r2SCAN+rVV10 gives RbLuCuSe3 (space group Cmcm) a calculated energy gap of 0.00 eV.
DFT-r2SCAN predicts that Ba3AlP3 (space group Cmce, orthorhombic) has a calculated energy gap of 0.98 eV.
HSEsol predicts that FePd3 (space group I4/mmm, tetragonal) has a calculated energy gap of 0.00 eV. As measured, FePd3 (Pm-3m) has a band gap of 0 eV (a metal, no gap).
DFT-HSE06 gives lead(II) selenide (space group P63/mmc, hexagonal) a calculated energy gap of 1.62 eV. Experiment gives PbSe (phase not stated) a band gap of 0.26 eV (300 K, thermal band gap).
DFT-HSE06 predicts that AuInS2 (space group P-4m2, tetragonal) has a calculated energy gap of 0.31 eV.
evGW0@PBEsol predicts that orthorhombic-I zirconium oxide (+1.6% biaxial strain in the (001) plane) has a calculated energy gap of 5.35 eV. Experiment gives ZrO2 (phase not stated) a band gap of 5.8 eV (gate oxide).
DFT-HSE06 gives Mg6Ir2Au (space group P-3m1, trigonal) a calculated energy gap of 0.00 eV.
HISS predicts that SnSi3O8 (space group P2/m) has a calculated energy gap of 6.37 eV.
DFT-r2SCAN gives tetragonal iron disilicide a calculated energy gap of 0.00 eV. In the lab, FeSi2 (β, Cmce) shows a band gap of 0.85 eV (direct).
r2SCAN+U gives MgFeRhO4 (space group Imma, orthorhombic) a calculated energy gap of 1.17 eV.
OFR2 gives MnAu9Cu2 (space group P4/mmm, tetragonal) a calculated energy gap of 0.00 eV.
DFT-HSE06 predicts that ordered Cs0.5Rb1.5CrO4 (space group P-3m1, trigonal) has a calculated energy gap of 4.53 eV.
DFT-r2SCAN gives Mn3Fe2RhAs3 (space group Amm2, orthorhombic) a calculated energy gap of 0.00 eV.
DFT-r2SCAN predicts that In5N2P2Sb (space group R3m) (at 3 GPa) has a calculated energy gap of 0.00 eV.
r2SCANh gives ordered Ba0.5Sr0.5Hf0.0625Ti0.9375O3 (space group Imm2, orthorhombic) a calculated energy gap of 3.14 eV.
r2SCAN+U predicts that huntite-type yttrium chromium borate has a calculated energy gap of 3.22 eV.
DFT-HSE06 gives Hg3Mg5S5Se3 (space group P3m1) a calculated energy gap of 1.15 eV.
DFT-r2SCAN gives Cd3Sn2S3Se2 (space group R3m, rhombohedral) (at 2 GPa) (remark: doubtful: so small a gap may close between the k-points) a calculated energy gap of 0.08 eV.
DFT-r2SCAN predicts that MgIn2 (space group C2/m, monoclinic) has a calculated energy gap of 0.00 eV.
DFT-HSE06 predicts that ordered Mg0.5Cd0.5S (space group P-4m2, tetragonal) has a calculated energy gap of 3.15 eV.
DFT-r2SCAN predicts that Sr2Ir3In5 (space group Cmc21) has a calculated energy gap of 0.00 eV.
r2SCAN+rVV10 predicts that PrBi2 (space group P21/c, monoclinic) (remark: 4f levels left out) has a calculated energy gap of 0.00 eV.
DFT-HSE06 predicts that CsTiO6I (space group P312, trigonal) has a calculated energy gap of 3.66 eV.
r2SCAN+U gives TaVO4 (space group P21/c, monoclinic) a calculated energy gap of 1.10 eV.
DFT-HSE06 gives ordered Cs0.5Rb0.5LiHgSe2 (space group Cmm2, orthorhombic) a calculated energy gap of 2.84 eV.
GFN1-xTB (tight binding) predicts that MoSSe (space group Cm, monoclinic) (remark: doubtful: it relaxed to a cell whose proportions differ from the given one's by over 8%) has a calculated energy gap of 1.06 eV. Experimentally, MoSSe (P3m1) has an optical gap of 1.78 eV (film, 1 layer, 0 K, photoluminescence of the neutral exciton).
DFT-HSE06 gives Ba6Se5 (space group C2/m) a calculated energy gap of 0.00 eV.
DFT-HSE06 predicts that a substitutionally disordered alloy of Ag0.5Cu1.5O (space group Pn-3m, cubic) has a calculated energy gap of 1.65 eV.
DFT-r2SCAN gives CaIn2Ge2 (space group C2/m, monoclinic) a calculated energy gap of 0.00 eV.
DFT-HSE06 gives Na4Pu3AsS8 (space group R-3m) a calculated energy gap of 2.09 eV.
MS-B86bl gives LaLuSi2 (space group Amm2, orthorhombic) a calculated energy gap of 0.00 eV.
MVS predicts that CdAlB4 (space group Immm, orthorhombic) has a calculated energy gap of 0.00 eV.